| compound | symmetry | case | theory | remark | result | measured |
|---|---|---|---|---|---|---|
| ordered CdS0.5Se0.5 | #115 | - | PBEsol | - | volume 26.5 Å³ per atom | - |
| BaIn2BiSb | P-3m1 | (01-13) surface | r²SCAN+rVV10 | - | surface energy 0.59 J/m² | - |
| calcium yttrium selenide (CaY2Se4) | #74 | - | r²SCAN+rVV10 | - | mean on site force constant (Ca) 78 N/m; mean on site force constant (Y) 127 N/m; mean on site force constant (Se) 95 N/m | - |
| naquite (FeSi) | - | - | BLYP | - | elastic constant C33 287 GPa; elastic constant C44 134 GPa; elastic constant C66 134 GPa | C44 = 125.2 GPa (single crystal, 300 K) |
| intermetallic Mg8PtAu2 | #12 | - | r2SCAN | - | reflectance (450 nm) 73 %; reflectance (550 nm) 75 %; reflectance (633 nm) 69 %; reflectance (650 nm) 68 % | - |
| V15Al | Pm-3m | - | r2SCAN | metallic, and in good metals electrons carry most of the heat | bulk over shear modulus 2.98; longitudinal sound speed 6.09 km/s; transverse sound speed 2.93 km/s; mean sound speed 3.30 km/s; Debye temperature 412 K; minimum lattice thermal conductivity 1.2 W/(m K) | - |
| Ge2TeS2 | Cc | neutral Te vacancy, 30-atom cell, from the pure elements | PBEsol | - | defect formation energy 0.71 eV | - |
| C10H14B2CdCl4N2O4 | #2 | hole-type charge carriers | r²SCAN with spin–orbit coupling | - | highest power factor over relaxation time (300 K) 14 ×10¹⁰ W/(m K² s); highest power factor over relaxation time (600 K) 20 ×10¹⁰ W/(m K² s); highest power factor over relaxation time (900 K) 20 ×10¹⁰ W/(m K² s) | - |
| gallium vanadium oxide (GaV2O5) | #2 | (01-1) surface, top layer Ga, then half a plane of O, O and V | r2SCAN | - | tensile surface stress averaged over directions -0.5 N/m | - |
| intermetallic BaZnAl3 | #107 | substitutional Cd on the Al site (Cd_Al) (5-fold site), site fraction 1/15 | HSE06 | - | substitution energy 0.30 eV | - |
| melt-quenched amorphous Sc0.4O0.6 | - | C interstitial (C_i) | HSE06 | this method failed its lab check; a learned potential made the glass; often metastable | standard deviation over sites of the transition level above valence band (+1/0) 0.21 eV | - |
| magnesium hafnium oxide (MgHf2O5) | #63 | (001) surface, top layer half a plane of MgO, then O, from the bulk band edges | HSE06 | - | surface electron affinity 0.59 eV | - |